Volume: calculated and measured

CsSmZnTe3 (Cmcm): calculated: PBE 38.63 Å³/atom; r2SCAN 37.84 Å³/atom; HSE06 38.17 Å³/atom | measured: 36.31 Å³/atom (153 K, diffraction)
cubic perovskite BaNbO3: calculated: r2SCAN 13.78 Å³/atom; PBE 14.05 Å³/atom; HSE06 13.59 Å³/atom | measured: 13.18 Å³/atom (diffraction)
YAl2Si2 (P-3m1): calculated: r2SCAN 20.02 Å³/atom; PBE 20.13 Å³/atom; LDA 19.18 Å³/atom | measured: 20.06 Å³/atom (diffraction)
KB3H8 (Cmcm): calculated: r2SCAN 9.68 Å³/atom | measured: 10.25 Å³/atom (298 K, diffraction)
Sc2Ni12P7 (P-6): calculated: PBEsol 11.56 Å³/atom; r2SCAN 11.73 Å³/atom; PBE 11.94 Å³/atom | measured: 12.03 Å³/atom (diffraction); 12.20 Å³/atom (295 K, diffraction)
C16H12CdN10S2 (P-1): calculated: r2SCAN+rVV10 11.38 Å³/atom | measured: 12.01 Å³/atom (294 K, diffraction)
belloite (Cu(OH)Cl): calculated: r2SCAN+U+rVV10 12.56 Å³/atom; r2SCAN+rVV10 12.52 Å³/atom; r2SCAN 12.84 Å³/atom | measured: 12.85 Å³/atom (diffraction)
Na2GeO3 (Cmc21): calculated: PBEsol 13.91 Å³/atom; HSE06 13.92 Å³/atom; PBE 14.44 Å³/atom | measured: 13.83 Å³/atom (diffraction)
Nd2NiO4 (I4/mmm): calculated: PBE 13.03 Å³/atom; r2SCAN 12.89 Å³/atom; PBEsol 12.42 Å³/atom | measured: 12.96 Å³/atom (diffraction)
BiPS4 (Ibca): calculated: PBE 25.43 Å³/atom; PBE0 25.12 Å³/atom; HSE06 25.14 Å³/atom | measured: 24.13 Å³/atom (diffraction)
C2H4N6O (Pnn2): calculated: r2SCAN+rVV10 9.5 Å³/atom | measured: 9.98 Å³/atom (93 K, diffraction)
monoclinic As2O3: calculated: the learned potential PET-MAD, at its own relaxed structure and not DFT's 17.81 Å³/atom; r2SCAN 17.14 Å³/atom | measured: 15.30 Å³/atom (diffraction); 15.41 Å³/atom (diffraction); 15.74 Å³/atom (diffraction); 15.30 Å³/atom (diffraction)
Sm2SCl4 (C2/c): calculated: PBE 24.87 Å³/atom; r2SCAN 24.4 Å³/atom | measured: 24.13 Å³/atom (diffraction)
PuZn2 (Fd-3m): calculated: PBEsol 17.79 Å³/atom; LDA 16.98 Å³/atom; HSE06 19.56 Å³/atom | measured: 19.47 Å³/atom (diffraction)
TeI (C2/m): calculated: r2SCAN+D4 41.24 Å³/atom; r2SCAN+rVV10 40.21 Å³/atom | measured: 37.97 Å³/atom (diffraction)
K2Mo3As4O20 (C2/c): calculated: r2SCAN 14.98 Å³/atom | measured: 14.80 Å³/atom (293 K, diffraction)